DFT results

r2SCAN meta-GGA predicts that Mg$_{3}$HfZr$_{3}$ (P6$_{3}$/m, hexagonal) has a volume of 22 Å³/atom.

r2SCAN meta-GGA predicts that KGaPH (P3m1) has a volume of 20 Å³/atom.

r2SCAN+rVV10 predicts that KBa$_{6}$MgBi$_{3}$Te$_{3}$ (R3, rhombohedral) has a volume of 41 Å³/atom.

r2SCAN meta-GGA gives Hf2Zr2C3 (C2/m) a volume of 15 Å³/atom.

r2SCAN meta-GGA predicts that Zr5Hg4 (P63/mcm) has a volume of 22 Å³/atom.

r2SCAN meta-GGA predicts that Ir$_{6}$Be$_{5}$Si (Immm, orthorhombic) has a volume of 11 Å³/atom.

r2SCAN meta-GGA gives CuIn (P6$_{3}$/mmc, hexagonal) a volume of 19 Å³/atom.

DFT (PBEsol) gives Cd$_{3}$MnS$_{3}$Se (Amm2, orthorhombic) a volume of 25 Å³/atom.

r2SCAN+rVV10 gives yttrium sulfide (Ia-3, cubic) a volume of 25 Å³/atom. In the lab, Y2S3 (P21/m) shows a volume of 23.57 Å³/atom (293 K, diffraction).

r2SCAN meta-GGA gives MgFeF$_{6}$ (R-3, rhombohedral) a volume of 12 Å³/atom.

r2SCAN meta-GGA predicts that CsTlZnF$_{4}$ (P2$_{1}$/m, monoclinic) has a volume of 20 Å³/atom.

N12-SX predicts that BaCaSeS (P1, triclinic) has a volume of 29 Å³/atom.

DFT (PBEsol) predicts that HfCuGaAl (Pmmm) has a volume of 15 Å³/atom.

DFT-LDA gives TaB (Cmcm) a volume of 11 Å³/atom. Experimentally, TaB (Cmcm) has a volume of 11.21 Å³/atom (diffraction).

r2SCAN+rVV10 gives Rh$_{2}$ZnSi$_{2}$ (P4/mbm, tetragonal) a volume of 13 Å³/atom.

r2SCAN+D3(BJ)-ATM predicts that rock-salt scandium nitride (Fm-3m, cubic) has a volume of 11 Å³/atom. As measured, it has a volume of 11.39 Å³/atom (diffraction).

r2SCAN meta-GGA gives PuCmFe$_{4}$ (P-3m1, trigonal) a volume of 17 Å³/atom.

r2SCAN+rVV10 gives Sc$_{2}$O$_{2}$BrCl (Pmm2, orthorhombic) a volume of 19 Å³/atom.

MACE-MPA-0 (machine-learned potential) predicts that HfNbSi$_{2}$C$_{4}$ (P3m1, trigonal) (biaxially strained by -2.25% in the (0001) plane) has a volume of 13 Å³/atom.

r2SCAN meta-GGA predicts that Sc$_{2}$Ti$_{2}$O$_{5}$Se$_{2}$ (I4/mmm, tetragonal) has a volume of 15 Å³/atom.

r2SCAN+rVV10 gives KNaGa$_{2}$Br$_{8}$ (R-3, rhombohedral) a volume of 31 Å³/atom.

rVV10 gives In$_{3}$GaSe$_{2}$S$_{2}$ (R3m, rhombohedral) (biaxially strained by -1% in the (0001) plane) a volume of 27 Å³/atom.

r2SCAN meta-GGA gives MgHg$_{3}$S$_{4}$ (I-42m, tetragonal) a volume of 25 Å³/atom.

r2SCAN meta-GGA predicts that Zr$_{3}$TaRe$_{4}$ (Im-3m, cubic) has a volume of 17 Å³/atom.